Simulation summary

With PET-OMat-S (machine-learned potential), we obtain for trigonal tungsten molybdenum nitride (W5MoN6) [P3m1, no. 156] a volume per atom of 11.9 Å³/atom.

Calculations on tetragonal silver gallium telluride (AgGaTe2) [I-42d, no. 122] (biaxially strained by +1% in the (001) plane) with PBEsol yield a volume per atom of 29.9 Å³/atom. Measurements on unstrained AgGaTe2 (I-42d) find a volume of 29.51 Å³/atom (diffraction).

With r2SCAN+rVV10, we obtain for DyYGeCl2 [P3m1] a volume per atom of 26.1 Å³/atom.

Calculations on tetragonal neodymium silver arsenide (NdAg3As) [P4/nmm, no. 129] with r2SCAN yield a volume per atom of 20.9 Å³/atom.

Calculations on monoclinic Tl2Cr2GeS6 [C2/m, no. 12] with r2SCAN yield a volume per atom of 22.1 Å³/atom.

Calculations on inverse spinel Zn2SnO4 [P4122, no. 91] with r2SCAN yield a volume per atom of 11.6 Å³/atom.

With r2SCAN+U+rVV10, we obtain for triclinic indium titanium tin chloride (InTiSn2Cl8) [P-1, no. 2] a volume per atom of 28.3 Å³/atom.

Calculations on In5GaAlN7 [R3m] (-1% uniaxial strain along [0001]) with GFN1-xTB (tight binding) yield a volume per atom of 13.2 Å³/atom.

With PBEsol, we obtain for cubic molybdenum nitride (Mo3N4) [Pm-3m, no. 221] a volume per atom of 10.3 Å³/atom.

With PBEsol, we obtain for monoclinic Sr4MgZnSb2As2 [Cm, no. 8] a volume per atom of 29.7 Å³/atom.

Calculations on Sc2GaAlN4 [P3m1] with HSE06 yield a volume per atom of 12.6 Å³/atom.

Calculations on trigonal PbBAsO5 [P31, no. 144] with r2SCAN yield a volume per atom of 12.8 Å³/atom.

Calculations on tetragonal barium hafnium zirconium nitride (Ba2HfZrN4) [I-4, no. 82] with r2SCAN yield a volume per atom of 19.3 Å³/atom.

With rev-vdW-DF2, we obtain for trigonal Nb2ZrSeTe5 [P3m1, no. 156] (biaxially strained by +1.2% in the (0001) plane) a volume per atom of 27.1 Å³/atom.

Calculations on LaMg3Co8 [R3m] with r2SCAN yield a volume per atom of 14.4 Å³/atom.

With HSE06, we obtain for tetragonal intermetallic VCu3 [P4/mmm, no. 123] a volume per atom of 12.2 Å³/atom.

With PBEsol, we obtain for tetragonal intermetallic NiAu3 [I4/mmm, no. 139] a volume per atom of 15.4 Å³/atom.

Calculations on a random solid solution of Sn0.062Mg0.938O [Fm-3m, no. 225] with r2SCAN yield a volume per atom of 9.8 Å³/atom.

Calculations on Cu2CdGeSe2Te2 [C2] with GAM yield a volume per atom of 28.5 Å³/atom.

Calculations on monoclinic PdGeSb [P21/c, no. 14] with r2SCAN yield a volume per atom of 20.5 Å³/atom.

Calculations on Al5Sb3As2 [Cm] (+0.75% biaxial strain in the (001) plane) with HSE06 yield a volume per atom of 26.9 Å³/atom.

Calculations on rhombohedral intermetallic MgZr3 [R-3m, no. 166] with r2SCAN yield a volume per atom of 23.4 Å³/atom.

With r2SCAN, we obtain for trigonal CV2 [P-3m1, no. 164] (biaxially strained by -2% in the (11-20) plane) a volume per atom of 10.4 Å³/atom. As measured, unstrained CV2 (Pbcn) has a volume of 10.99 Å³/atom (diffraction).

With r2SCAN, we obtain for tetragonal nickel boride (NiB) [I41/amd, no. 141] a volume per atom of 7.9 Å³/atom. In the lab, NiB (Cmcm) shows a volume of 8.02 Å³/atom (diffraction).

Calculations on monoclinic yttrium scandium niobium carbide (YScNb3C4) [Cm, no. 8] (biaxially strained by +1.2% in the (001) plane) with HSE06 yield a volume per atom of 13.6 Å³/atom.

With r2SCAN, we obtain for tetragonal intermetallic LaFeGa6 [P4/mmm, no. 123] a volume per atom of 18.5 Å³/atom.

With r2SCAN, we obtain for cubic intermetallic Fe3Ir [Fm-3m, no. 225] a volume per atom of 12.7 Å³/atom.

With HSE06, we obtain for Zn2SeO [P-4m2] a volume per atom of 16.6 Å³/atom.

Calculations on monoclinic strontium thorium bromide (SrThBr6) [C2/m, no. 12] with r2SCAN+rVV10 yield a volume per atom of 37.4 Å³/atom.

With r2SCAN, we obtain for cubic copper cadmium oxide (Cu6CdO8) [Fm-3m, no. 225] a volume per atom of 12.8 Å³/atom.

With r2SCAN, we obtain for orthorhombic zinc titanium nitride (Zn3Ti2N4) [Pmc21, no. 26] a volume per atom of 12.9 Å³/atom.

With MS2, we obtain for L1₁-ordered PtCu a volume per atom of 13.3 Å³/atom.